Crystal & Symmetry & Case & experiment & Functional & Cell volume per atom [Å³ per atom] \\
\hline
Hg5ZnSe5Te & Pmm2 & - & - & SevenNet-l3i5 (machine-learned potential) & 31 \\
NiCu2 & P-3m1 & - & - & PET-OMat-S (machine-learned potential) & 11 \\
Th2Rh6B & Fm-3m & - & - & DFT (r2SCAN) & 16 \\
Cs2LiAuCl6 & I4/mmm & - & - & r²SCAN+rVV10 & 28 \\
ordered HfS0.4Se1.2Te0.4 & P3m1 & - & - & vdW-DF3-opt1 & 25 \\
CsMnPaSe4 & P21/m & - & - & r²SCAN+rVV10 & 30 \\
rhombohedral bismuth ferrite & - & - & volume = 12.48 Å³/atom (diffraction) & optB86b-vdW & 12 \\
Zr6In3C2As & Cm & - & - & DFT (PBEsol) & 19 \\
ordered MgSn0.75Ge0.25As2 & P1 & +1% [001] uniaxial strain & - & DFT (r2SCAN) & 27 \\
AgCuBi & I4/mmm & -1.2% [100] uniaxial strain & - & SCAN+rVV10 & 20 \\
SeOH2 & Pca21 & pressure: 4.5 GPa & - & r²SCAN+D3(BJ) & 10 \\
ThCr2Si2-type SmCo2P2 & - & -0.8% [001] uniaxial strain & - & DFT (PBEsol) & 14 \\
BaIn2Te2Se2 & Cccm & - & - & r²SCAN+rVV10 & 35 \\
Ti2VC & P63/mmc & - & - & vdW-DF-cx & 13 \\
Cs2Pb3S4 & C2/c & - & - & r²SCAN+rVV10 & 33 \\
WNiB & I4/mcm & random alloy & - & DFT (r2SCAN) & 11 \\
RhAu7 & Fm-3m & - & - & DFT (r2SCAN) & 17 \\
CrP2 & Cmc21 & - & - & DFT (r2SCAN) & 13 \\
honeycomb sodium iridate & - & - & - & DFT (PBEsol) & 11 \\
Cs4VCl6 & P4/mnc & - & - & r²SCAN+U+rVV10 & 35 \\
NiPd3Pt4 & C2/m & - & - & DFT (r2SCAN) & 15 \\
TiCuP2 & P4/nmm & - & - & DFT (r2SCAN) & 14 \\
C18H15Cl3O2 & P-1 & - & - & r²SCAN+rVV10 & 11 \\
Sr2ZnSbBi & Cmc21 & - & - & PBE0 & 33 \\